Simulation summary

r2SCAN predicts that Mg4ClF7 [Pm, monoclinic] (remark: without LO-TO splitting) has an ω_max(Γ) of 537 cm-1.
SevenNet-0 (machine-learned potential) predicts that CsTlSiCl5Br [Imm2, orthorhombic] (remark: without LO-TO splitting) has an ω_max(Γ) of 468 cm-1.
Experiment gives Ga2O3 (β, C2/m) a highest zone-centre phonon of 766.7 cm⁻¹ (298 K, Ag(10), highest Raman-active mode). r2SCAN gives Ga2O3 (gallium oxide) [R3m, rhombohedral] (remark: without LO-TO splitting) an ω_max(Γ) of 722 cm-1.
MACE-MPA-0 (machine-learned potential) predicts that Heusler TiNi2Sn (remark: without LO-TO splitting) has an ω_max(Γ) of 202 cm-1.
PBEsol predicts that the Sc-In-Al compound Sc4InAl [P-6m2, hexagonal] (remark: without LO-TO splitting) has an ω_max(Γ) of 285 cm-1.
PBEsol+D3 predicts that CaZnOSe [P63mc, hexagonal] (remark: without LO-TO splitting) has an ω_max(Γ) of 613 cm-1.
r2SCAN predicts that TaNb2VN4 (tantalum niobium vanadium nitride) [Pmm2, orthorhombic] (biaxial ε∥ = +3%, (001) plane) (remark: without LO-TO splitting) has an ω_max(Γ) of 618 cm-1.
PBEsol gives Ni2Te (nickel telluride) [P63/mmc, hexagonal] (remark: without LO-TO splitting) an ω_max(Γ) of 237 cm-1.
Stillinger-Weber (force field) gives Hg2Zn3SSe4 [R3m, rhombohedral] (biaxial ε∥ = +3.6%, (11-20) plane) (remark: without LO-TO splitting) an ω_max(Γ) of 394 cm-1.
PBEsol gives MgHg5S3Se3 [P3m1, trigonal] (remark: without LO-TO splitting) an ω_max(Γ) of 299 cm-1.
r2SCAN predicts that monoclinic HfMo2O8 [C2/c, monoclinic] (biaxial ε∥ = +1%, (001) plane) (remark: without LO-TO splitting) has an ω_max(Γ) of 1026 cm-1.
r2SCAN predicts that Pb3Sn2S3Se2 [R3m, rhombohedral] (under 1 GPa) (remark: without LO-TO splitting) has an ω_max(Γ) of 233 cm-1.
r2SCAN+U gives ZnCo(PO4)(OH) [P-1, triclinic] (remark: without LO-TO splitting) an ω_max(Γ) of 3591 cm-1.
GFN1-xTB (tight binding) gives B4P3N [Imm2, orthorhombic] (biaxial ε∥ = +3%, (010) plane) (remark: without LO-TO splitting) an ω_max(Γ) of 916 cm-1.
Experiment gives CsCuC2 (P42/mmc) a highest zone-centre phonon of 1945 cm⁻¹ (powder, Raman). LDA predicts that CsCuC2 (cesium copper carbide) [P4/mmm, tetragonal] (remark: without LO-TO splitting) has an ω_max(Γ) of 1997 cm-1.
PET-OMat-S (machine-learned potential) predicts that Mg2Pb3S5 (magnesium lead sulfide) [R-3m, rhombohedral] (remark: without LO-TO splitting) has an ω_max(Γ) of 319 cm-1.
r2SCAN predicts that CaZn2TeO6 [R3, rhombohedral] (remark: without LO-TO splitting) has an ω_max(Γ) of 718 cm-1.
r2SCAN+rVV10 gives GaIrS3 (gallium iridium sulfide) [P21/m, monoclinic] (remark: without LO-TO splitting) an ω_max(Γ) of 424 cm-1.
PBEsol gives LaGe2 (lanthanum germanide) [I41/amd, tetragonal] (with the lattice vectors of LaSi2) (remark: without LO-TO splitting) an ω_max(Γ) of 291 cm-1.
PET-MAD-S 1.6 (machine-learned potential) gives BaZnBiF (barium zinc bismuth fluoride) [P4/nmm, tetragonal] (remark: without LO-TO splitting) an ω_max(Γ) of 228 cm-1.
SevenNet-0 (machine-learned potential) gives the Nb-Cu compound NbCu2 [I4/mmm, tetragonal] (remark: without LO-TO splitting) an ω_max(Γ) of 184 cm-1.
PBEsol gives Li2HfWO6 (lithium hafnium tungsten oxide) [R-3, rhombohedral] (remark: without LO-TO splitting) an ω_max(Γ) of 889 cm-1.
r2SCAN+U gives SrCo2V2O8 [I41cd] (remark: without LO-TO splitting) an ω_max(Γ) of 927 cm-1.
HSE06 predicts that In2Al4P3As3 [P3m1, trigonal] (biaxial ε∥ = -2%, (0001) plane) (remark: without LO-TO splitting) has an ω_max(Γ) of 471 cm-1.